{"compound": "LaIr2", "space_group": "Fd-3m", "method": "PBEsol", "volume [Å^3/atom]": 18.6, "observed": "volume 18.92 Å³/atom (diffraction)"}
{"compound": "HfCl3", "space_group": "P-62m", "method": "r²SCAN+rVV10", "volume [Å^3/atom]": 25.8}
{"compound": "CdIn2I4", "space_group": "P21", "method": "r²SCAN+rVV10", "volume [Å^3/atom]": 39.7}
{"compound": "NbPBr", "space_group": "P-6m2", "system": "-0.75% biaxial strain in the (0001) plane", "method": "PBE+D3(BJ)", "volume [Å^3/atom]": 19.1}
{"compound": "CuAu-ordered Ga0.5Al0.5N", "space_group": "P-4m2", "method": "PET-OMAD-S (machine-learned potential)", "volume [Å^3/atom]": 10.9}
{"compound": "Sn2BaSb2", "space_group": "P-3m1", "method": "PET-MAD-S 1.6 (machine-learned potential)", "volume [Å^3/atom]": 35.5}
{"compound": "Mn2SrSb2", "space_group": "P-3m1", "method": "r²SCAN+rVV10", "volume [Å^3/atom]": 27.8}
{"compound": "alpha-quartz SiO2", "space_group": "P3121", "system": "+2.4% biaxial strain in the (0001) plane", "method": "PBE", "volume [Å^3/atom]": 13.6, "observed": "unstrained SiO2 (P3221): volume 12.55 Å³/atom (diffraction)"}
{"compound": "HgLa", "space_group": "R-3m", "method": "PET-MAD-S 1.6 (machine-learned potential)", "volume [Å^3/atom]": 29.7, "observed": "HgLa (Pm-3m): volume 28.85 Å³/atom (diffraction)"}
{"compound": "delafossite GaCuO2", "method": "vdW-DF-cx", "volume [Å^3/atom]": 11.2, "observed": "volume 11.32 Å³/atom (diffraction)"}
{"compound": "In2CaSe4", "space_group": "I-4", "method": "PBEsol", "volume [Å^3/atom]": 27.9}
{"compound": "ordered Mg0.5Hg0.5S", "space_group": "P-4m2", "system": "(001) biaxial strain, ε = -1%", "method": "PET-OMat-S (machine-learned potential)", "volume [Å^3/atom]": 24.8}